DFT results

intermetallic Ta$_3$W$_4$Mo [P4/mmm, no. 123] / r2SCAN (remark: metallic, and in good metals electrons carry most of the heat) / electronic thermal conductivity by Wiedemann Franz at 300 K: 150 W/(m K) / bulk over shear modulus: 2.57 / longitudinal sound speed: 4.87 km/s / transverse sound speed: 2.47 km/s / mean sound speed: 2.76 km/s / Debye temperature: 323 K / minimum lattice thermal conductivity: 0.84 W/(m K)
intermetallic Ca$_2$LaY [P4mm, no. 99] / r2SCAN (remark: metallic, and in good metals electrons carry most of the heat) / electronic thermal conductivity by Wiedemann Franz at 300 K (PBEsol): 7.1 W/(m K) / bulk over shear modulus: 1.63 / longitudinal sound speed: 3.62 km/s / transverse sound speed: 2.10 km/s / mean sound speed: 2.33 km/s / Debye temperature: 204 K / minimum lattice thermal conductivity: 0.38 W/(m K)
lutetium iridium silicide Lu$_2$Ir$_3$Si$_5$ [Ibam, no. 72] / r2SCAN (remark: metallic, and in good metals electrons carry most of the heat) / electronic thermal conductivity by Wiedemann Franz at 300 K: 7.7 W/(m K) / bulk over shear modulus: 2.80 / longitudinal sound speed: 4.94 km/s / transverse sound speed: 2.43 km/s / mean sound speed: 2.73 km/s / Debye temperature: 321 K / minimum lattice thermal conductivity: 0.85 W/(m K)
Zr6Pt7Al16 [Fm-3m] / r2SCAN (remark: metallic, and in good metals electrons carry most of the heat) / electronic thermal conductivity by Wiedemann Franz at 300 K: 11 W/(m K) / bulk over shear modulus: 1.70 / longitudinal sound speed: 5.85 km/s / transverse sound speed: 3.36 km/s / mean sound speed: 3.73 km/s / Debye temperature: 438 K / minimum lattice thermal conductivity: 1.1 W/(m K)
intermetallic Ti$_4$IrAu [P4/mmm, no. 123] / r2SCAN (remark: metallic, and in good metals electrons carry most of the heat) / electronic thermal conductivity by Wiedemann Franz at 300 K: 15 W/(m K) / bulk over shear modulus: 2.15 / longitudinal sound speed: 5.18 km/s / transverse sound speed: 2.78 km/s / mean sound speed: 3.10 km/s / Debye temperature: 365 K / minimum lattice thermal conductivity: 0.93 W/(m K)
elemental rhodium [P6$_3$/mmc, no. 194] / r2SCAN (remark: metallic, and in good metals electrons carry most of the heat) / electronic thermal conductivity by Wiedemann Franz at 300 K: 92 W/(m K) / bulk over shear modulus: 1.98 / longitudinal sound speed: 6.16 km/s / transverse sound speed: 3.39 km/s / mean sound speed: 3.77 km/s / Debye temperature: 469 K / minimum lattice thermal conductivity: 1.3 W/(m K) [measured: Rh (Fm-3m): transverse speed of sound = 3470 m/s, Debye temperature = 480 K (0 K); Rh (fcc, Fm-3m): longitudinal speed of sound = 6194 m/s]
intermetallic Ca$_2$RhPt$_3$ [R$\bar{3}$m, no. 166] / r2SCAN (remark: metallic, and in good metals electrons carry most of the heat) / electronic thermal conductivity by Wiedemann Franz at 300 K: 48 W/(m K) / bulk over shear modulus: 2.10 / longitudinal sound speed: 4.56 km/s / transverse sound speed: 2.46 km/s / mean sound speed: 2.75 km/s / Debye temperature: 310 K / minimum lattice thermal conductivity: 0.76 W/(m K)
LaRhP [I41md] / r2SCAN (remark: metallic, and in good metals electrons carry most of the heat) / electronic thermal conductivity by Wiedemann Franz at 300 K: 10 W/(m K) / bulk over shear modulus: 3.13 / longitudinal sound speed: 4.91 km/s / transverse sound speed: 2.32 km/s / mean sound speed: 2.61 km/s / Debye temperature: 284 K / minimum lattice thermal conductivity: 0.71 W/(m K)
β-elemental tantalum [P4$_2$/mnm, no. 136] / r2SCAN (remark: metallic, and in good metals electrons carry most of the heat) / electronic thermal conductivity by Wiedemann Franz at 300 K: 3.7 W/(m K) / bulk over shear modulus: 3.12 / longitudinal sound speed: 4.24 km/s / transverse sound speed: 2.01 km/s / mean sound speed: 2.26 km/s / Debye temperature: 255 K / minimum lattice thermal conductivity: 0.66 W/(m K) [measured: Ta (Im-3m): longitudinal speed of sound = 4240 m/s (293 K); Ta (bcc, Im-3m): Debye temperature = 245 K (298 K); Ta (cubic, Im-3m): transverse speed of sound = 2.066 km/s (0 K)]
manganese monoboride [Cmcm, no. 63], absolute temperature 300 K / r2SCAN (remark: metallic, and in good metals electrons carry most of the heat; the lattice part leaves out scattering by electrons, so may be too high) / electronic thermal conductivity by Wiedemann Franz at 300 K (PBEsol): 39 W/(m K) / lattice thermal conductivity (a): 75 W/(m K) / lattice thermal conductivity (b): 74 W/(m K) / lattice thermal conductivity (c): 93 W/(m K) [measured: MnB (Pnma): thermal conductivity = 7.7 W/(m K)]
intermetallic Ba$_2$SrIn [P4/mmm, no. 123] / r2SCAN (remark: metallic, and in good metals electrons carry most of the heat) / electronic thermal conductivity by Wiedemann Franz at 300 K (PBEsol): 11 W/(m K) / bulk over shear modulus: 1.58 / longitudinal sound speed: 2.59 km/s / transverse sound speed: 1.51 km/s / mean sound speed: 1.68 km/s / Debye temperature: 135 K / minimum lattice thermal conductivity: 0.23 W/(m K)
sodium aluminum silicide NaAlSi [P4/nmm, no. 129] / r2SCAN (remark: metallic, and in good metals electrons carry most of the heat) / electronic thermal conductivity by Wiedemann Franz at 300 K: 5.1 W/(m K) / bulk over shear modulus: 1.59 / longitudinal sound speed: 6.23 km/s / transverse sound speed: 3.65 km/s / mean sound speed: 4.04 km/s / Debye temperature: 439 K / minimum lattice thermal conductivity: 1.0 W/(m K) [measured: Debye temperature = 385 K (tetragonal anti-PbFCl type, calorimetric, low-temperature heat capacity)]
TaNb2Ge6 [C222] / r2SCAN (remark: metallic, and in good metals electrons carry most of the heat) / electronic thermal conductivity by Wiedemann Franz at 300 K: 14 W/(m K) / bulk over shear modulus: 1.35 / longitudinal sound speed: 5.85 km/s / transverse sound speed: 3.57 km/s / mean sound speed: 3.95 km/s / Debye temperature: 465 K / minimum lattice thermal conductivity: 1.1 W/(m K)
Ni$_4$La$_2$GeP$_3$ [P$\bar{4}$m2, no. 115] / r2SCAN (remark: metallic, and in good metals electrons carry most of the heat) / electronic thermal conductivity by Wiedemann Franz at 300 K: 16 W/(m K) / bulk over shear modulus: 1.92 / longitudinal sound speed: 5.67 km/s / transverse sound speed: 3.15 km/s / mean sound speed: 3.50 km/s / Debye temperature: 416 K / minimum lattice thermal conductivity: 1.1 W/(m K) [measured: LaNi2P1.5Ge0.5 (alloy, I4/mmm): Debye temperature = 394 K (calorimetric, T^3 term of heat capacity)]
intermetallic Nb$_7$Ru [I4/mmm, no. 139] / r2SCAN (remark: metallic, and in good metals electrons carry most of the heat) / electronic thermal conductivity by Wiedemann Franz at 300 K: 59 W/(m K) / bulk over shear modulus: 3.13 / longitudinal sound speed: 5.54 km/s / transverse sound speed: 2.62 km/s / mean sound speed: 2.95 km/s / Debye temperature: 339 K / minimum lattice thermal conductivity: 0.90 W/(m K)
niobium boride Nb$_3$B$_2$ [P4/mbm, no. 127] / r2SCAN (remark: metallic, and in good metals electrons carry most of the heat) / electronic thermal conductivity by Wiedemann Franz at 300 K: 83 W/(m K) / bulk over shear modulus: 1.40 / longitudinal sound speed: 7.81 km/s / transverse sound speed: 4.73 km/s / mean sound speed: 5.23 km/s / Debye temperature: 667 K / minimum lattice thermal conductivity: 1.8 W/(m K)